When TiHfTaGe6 (space group P2) (at 4.5 GPa) is calculated with r²SCAN (remark: without LO-TO splitting), the top optical phonon is 292 cm⁻¹.
When orthorhombic CdZn3O4 (space group Pmn2_1) is calculated with r2SCAN+SOC (remark: The undoped crystal's own electrons and holes change the coefficient by 10 μV/K or more up to 10¹⁹ per cm³ at 900 K, and the second set's often at heavier doping and lower temperature too. Those values, of which some even have their sign reversed, hang on the gap, and on giving electrons and holes the same relaxation time. r2SCAN usually makes a gap too narrow. HSE06 gives these bands a gap of 1.98 eV), the undoped conductivity over relaxation time (a, 600 K) is 0.0036 ×10¹⁸ per Ω m s, the undoped conductivity over relaxation time (a, 900 K) is 0.081 ×10¹⁸ per Ω m s, the undoped conductivity over relaxation time (b, 600 K) is 0.0035 ×10¹⁸ per Ω m s, the undoped conductivity over relaxation time (b, 900 K) is 0.080 ×10¹⁸ per Ω m s, the undoped conductivity over relaxation time (c, 600 K) is 0.0034 ×10¹⁸ per Ω m s and the undoped conductivity over relaxation time (c, 900 K) is 0.078 ×10¹⁸ per Ω m s.
When orthorhombic SrLu2O4 (space group Pnma) is calculated with r²SCAN, the mean Bader basin volume (Sr) is 16.0 Å³, the mean Bader basin volume (Lu) is 11.9 Å³ and the mean Bader basin volume (O) is 14.4 Å³.
We ran r2SCAN+rVV10 on Mo(110) on InTaO4(010) (wolframite structure) and found that its spacing is 1.89 Å.
When La2NiRuO6 (P21/c) is measured, the volume is 12.25 Å³/atom (diffraction). When double perovskite La2NiRuO6 is calculated with r2SCAN+U, the volume is 12.3 Å³ per atom.
We ran r²SCAN on orthorhombic Ba6SrCa (space group Amm2) (remark: elastically unstable) and found that its density is 3.18 g/cm³.
We ran r²SCAN on monoclinic Ca2HfSnN4 (space group P2/m) and found that its hole mass (along b) is 0.31 m_e, its hole mass (along [101]) is 0.74 m_e and its hole mass (at 2° from [10−1]) is 2.7 m_e.
We ran LDA on a two-dimensional structure of monoclinic BiSeI (space group P2_1/m) (2 layers) and found that its mean electron mass is 0.19 electron masses.
When orthorhombic ScNi4Ga (space group Cmmm) is calculated with BEEF-vdW, the lowest optical phonon at the zone centre (negative if imaginary) is 67.22 cm⁻¹.
When ZnAlAsS (space group R3m) is calculated with r²SCAN, the energy of formation is -0.80 eV per atom.
When orthorhombic Nb6AgHg3 (space group Amm2) is calculated with HSE06, the density of states within about 0.2 eV of the Fermi level is 0.377 states/eV per atom.
When monoclinic La6InTe5 (space group C2/m) is calculated with r2SCAN+rVV10, the field gradient Vzz (In) is 0.71 ×10²¹ V/m², the field gradient's asymmetry (In) is 0.10, the quadrupole coupling size (In) is 13.3 MHz and the highest NQR line (In) is 2.22 MHz.
When hexagonal Cs6MoP4 (space group P6_3mc) is calculated with HSE06, the calculated band gap is 1.01 eV.
When tetragonal TiPt14Cu (space group P4/mmm) is calculated with r²SCAN, the interband ε2 (0.5 eV) is 151, the interband ε2 (0.75 eV) is 97, the interband ε2 (1 eV) is 68, the interband ε2 (1.25 eV) is 49, the interband ε2 (1.5 eV) is 46 and the interband ε2 (2 eV) is 28.
We ran r²SCAN on monoclinic BaGaN (space group C2/m) and found that its electrons per atom (filled shells, Ba 5p) is 6.0, its band centre from the Fermi level (filled shells, Ba 5p) is -13.84 eV, its electrons per atom (filled shells, Ga 4s) is 1.2, its band centre from the Fermi level (filled shells, Ga 4s) is -6.31 eV, its electrons per atom (filled shells, Ga 4p) is 2.5 and its band centre from the Fermi level (filled shells, Ga 4p) is -1.94 eV.
We ran r2SCAN with HSE06 band edges on interstitial O in Ruddlesden–Popper Ba3Zr2O7 (remark: further charges may be stable) and found that its emission width at 300 K (electron capture at charge -1) is 0.71 eV.
We ran SevenNet-l3i5 (machine-learned potential) on hexagonal CrAu2 (space group P6_3/mmc) (remark: not the ground state; doubtful: it relaxed to a cell whose proportions differ from the given one's by over 8%; without LO-TO splitting) and found that its top optical phonon is 273 cm⁻¹.
When a (1 0 2) slab of monoclinic Fe5Co2Al7 (space group P2/m) is calculated with r²SCAN, the work function is 4.40 eV.
We ran HSE06 on monoclinic Tl2PbCl4 (space group C2/m) and found that its calculated band gap is 3.76 eV.
We ran r²SCAN on Sr3Sc2MoO9 (space group C2/m) (remark: has imaginary modes) and found that its electronic permittivity is 4.79, its refractive index is 2.19, its birefringence is 0.026, its reflectance below the gap is 0.139, its electronic polarisability is 26.0 Å³ per formula unit and its highest polar longitudinal frequency is 805 cm-1.
When ScZrS3 (space group P21/m) is calculated with r²SCAN, the plasma frequency is 2.50 eV, the rms Fermi velocity is 2.94 ×10⁵ m/s, the resistivity times mean free path is 24.4 ×10⁻¹⁶ Ω m², the lowest plasma frequency is 1.13 eV, the highest plasma frequency is 3.61 eV and the resistivity times mean free path along best axis is 12.5 ×10⁻¹⁶ Ω m².
When an O vacancy defect in a-HfSiO4 is calculated with HSE06 (remark: this method failed its lab check; a learned potential made the glass), the standard deviation over sites of the transition level above valence band (+2/+1) is 0.39 eV, the standard deviation over sites of the transition level above valence band (+1/0) is 0.58 eV, the standard deviation over sites of the transition level above valence band (0/-1) is 0.25 eV, the standard deviation over sites of the transition level above valence band (-1/-2) is 0.48 eV, the standard deviation over sites of the transition level above valence band (+2/0) is 0.38 eV and the standard deviation over sites of the transition level above valence band (0/-2) is 0.21 eV.
When a (1 1 0) slab of monoclinic ZrSi2O6 (space group C2/c) is calculated with HSE06, as a correction to r2SCAN (remark: about 1.4 eV more on a face of like energy), the surface electron affinity by HSE06 is 1.42 eV and the surface ionisation energy by HSE06 is 8.21 eV.
When trigonal Pt3Cu2Au (space group P-3m1) is calculated with r²SCAN, the nearest neighbours (Pt–Cu) is 2.62 Å and the nearest neighbours (Au–Au) is 2.76 Å.
When a neutral O vacancy defect in rhombohedral Pb5Hf4ZrO15 (space group R3c) (O-rich) is calculated with r²SCAN, the defect formation energy is 5.51 eV.
We ran HSE06+SOC on holes in AlAsO4 (space group I-4) (remark: The holes are so heavy that they may hop rather than move in bands, which the calculation assumes) and found that its highest power factor over relaxation time (300 K) is 16 ×10¹⁰ W/(m K² s), its highest power factor over relaxation time (600 K) is 14 ×10¹⁰ W/(m K² s) and its highest power factor over relaxation time (900 K) is 12 ×10¹⁰ W/(m K² s).
We ran GW (G₀W₀@HSE06) on rhombohedral NaS (space group R3m) (on the lattice of NaSe) and found that its calculated band gap is 3.52 eV.
When substitutional Li on the Mg site in trigonal MgHgS2 (space group P3m1) is calculated with DD-RSH-CAM, the transition level above valence band (+3/-1) is 0.73 eV and the transition level below conduction band (+3/-1) is 1.57 eV.
We ran r2SCAN+rVV10 on monoclinic Rb2KScBr6 (space group P2_1/c) and found that its mean electron mass is 8.80 electron masses.
We ran LDA on rhombohedral Nb2AuC (space group R-3m) and found that its energy of formation is -0.49 eV per atom.
When an interstitial H atom in hexagonal Ba3(BO3)As (space group P6_3/mmc) is calculated with r2SCAN with HSE06 band edges, the transition level above valence band (+1/-1) is 1.04 eV and the transition level below conduction band (+1/-1) is 1.26 eV.
When eulytite-type Bi4Ge3O12 is calculated with r²SCAN (remark: signs depend on the cell's orientation), the ions' part of the Pockels coefficient (r41) is -0.52 pm/V.